{"formula": "MoSi2-type Ti2Pd", "sg": "I4/mmm", "lab value": "volume 16.00 Å³/atom (diffraction)", "xc": "DFT-r2SCAN", "mean atomic volume Vat (T = 300 K) [Å³ per atom]": 16.09, "mass density at 300 K [g cm⁻³]": 6.95, "static-lattice bulk modulus [GPa]": 150, "volumetric elastic modulus at 0 K [GPa]": 148, "volumetric elastic modulus at 300 K [GPa]": 144, "heat capacity at constant pressure (T = 300 K) [J/(mol K)]": 72.0}
{"formula": "Co3NiSi8", "sg": "Pm-3m", "xc": "DFT-r2SCAN", "mean atomic volume Vat (T = 300 K) [Å³ per atom]": 12.70, "mass density at 300 K [g cm⁻³]": 5.01, "static-lattice bulk modulus [GPa]": 193, "volumetric elastic modulus at 0 K [GPa]": 189, "volumetric elastic modulus at 300 K [GPa]": 186, "heat capacity at constant pressure (T = 300 K) [J/(mol K)]": 257}
{"formula": "tetragonal InGaN₂", "sg": "I4̄2d, no. 122", "xc": "DFT-r2SCAN", "mean atomic volume Vat (T = 300 K) [Å³ per atom]": 13.43, "mass density at 300 K [g cm⁻³]": 6.57, "static-lattice bulk modulus [GPa]": 166, "volumetric elastic modulus at 0 K [GPa]": 162, "volumetric elastic modulus at 300 K [GPa]": 161, "heat capacity at constant pressure (T = 300 K) [J/(mol K)]": 74.8}
{"formula": "InAlP2", "sg": "I-42d", "xc": "DFT-r2SCAN", "mean atomic volume Vat (T = 300 K) [Å³ per atom]": 23.07, "mass density at 300 K [g cm⁻³]": 3.67, "static-lattice bulk modulus [GPa]": 79, "volumetric elastic modulus at 0 K [GPa]": 78, "volumetric elastic modulus at 300 K [GPa]": 77, "heat capacity at constant pressure (T = 300 K) [J/(mol K)]": 86.4}
{"formula": "trigonal Mg₃Nb₆O₁₁", "sg": "P3̄m1, no. 164", "lab value": "volume 11.80 Å³/atom (diffraction)", "xc": "DFT-r2SCAN", "mean atomic volume Vat (T = 300 K) [Å³ per atom]": 11.93, "mass density at 300 K [g cm⁻³]": 5.61, "static-lattice bulk modulus [GPa]": 197, "volumetric elastic modulus at 0 K [GPa]": 192, "volumetric elastic modulus at 300 K [GPa]": 191, "heat capacity at constant pressure (T = 300 K) [J/(mol K)]": 384}
{"formula": "hexagonal W₂Se₃S", "sg": "P6̄m2, no. 187", "xc": "r²SCAN+rVV10", "mean atomic volume Vat (T = 300 K) [Å³ per atom]": 20.15, "mass density at 300 K [g cm⁻³]": 8.75, "static-lattice bulk modulus [GPa]": 40, "volumetric elastic modulus at 0 K [GPa]": 39, "volumetric elastic modulus at 300 K [GPa]": 37, "heat capacity at constant pressure (T = 300 K) [J/(mol K)]": 136.2}
{"formula": "Rh2P", "sg": "Fm-3m", "lab value": "volume 13.90 Å³/atom (diffraction), density 9.367 g/cm³ (x-ray)", "xc": "DFT-r2SCAN", "mean atomic volume Vat (T = 300 K) [Å³ per atom]": 14.04, "mass density at 300 K [g cm⁻³]": 9.34, "static-lattice bulk modulus [GPa]": 245, "volumetric elastic modulus at 0 K [GPa]": 241, "volumetric elastic modulus at 300 K [GPa]": 236, "heat capacity at constant pressure (T = 300 K) [J/(mol K)]": 68.7}
{"formula": "α-pentatantalum trisilicide (Ta5Si3)", "sg": "I4/mcm, no. 140", "lab value": "volume 15.44 Å³/atom (diffraction), density 13.06 g/cm³ (X-ray), heat capacity 181.34 J/(mol K) (298.15 K)", "xc": "DFT-r2SCAN", "mean atomic volume Vat (T = 300 K) [Å³ per atom]": 15.89, "mass density at 300 K [g cm⁻³]": 12.92, "static-lattice bulk modulus [GPa]": 229, "volumetric elastic modulus at 0 K [GPa]": 227, "volumetric elastic modulus at 300 K [GPa]": 224, "heat capacity at constant pressure (T = 300 K) [J/(mol K)]": 180.0}